- Ba2LaGaSe5 (barium lanthanum gallium selenide) (P-1): HSE computed band gap 2.53 eV
- C10H10Br4N2Pt (C2/m), on the lattice of C10H10Cl4N2Pt: HISS computed band gap 2.32 eV
- RbMoS2 (rubidium molybdenum sulfide) (P2_1/m): r2SCANh computed band gap 1.65 eV
- CaRu2GeN (Cmcm): r²SCAN computed band gap 0.00 eV
- Ga2AlB2N5 (Imm2): HSE computed band gap 4.21 eV
- K3CrH6 (Fm-3m), (110) surface, 11.9 Å film: r²SCAN computed band gap 2.63 eV
- LaIr2Zn2B (P4/mmm): r²SCAN computed band gap 0.00 eV
- Tl2ICl (Amm2): r2SCAN+rVV10 computed band gap 2.01 eV
- Sc4PAsBi2 (P2/m), at p = 1.5 GPa: HSEsol+SOC computed band gap 0.00 eV
- V-Pd compound VPd (P4/mmm): HISS+SOC computed band gap 0.00 eV
- chalcopyrite silver gallium selenide: an optimally tuned hybrid with spin-orbit coupling computed band gap 1.72 eV; vs experiment: band gap = 1.7 eV (optical absorption edge)
- HgHBr (P1), on the lattice of HgHI: r2SCAN50 computed band gap 4.30 eV
- Al7Sb5As2 (R3m): r2SCAN0 computed band gap 2.04 eV
- ZnRu(NH3)4(NO)(OH)Cl4 (Cmc2_1): HSE computed band gap 4.36 eV
- C4H3O2N2I (P2_1): r2SCAN+rVV10 computed band gap 3.27 eV
- Ca2SF2 (P-3m1), sheared by +4.5% between the [0001] and [1-100] axes: HSE computed band gap 4.72 eV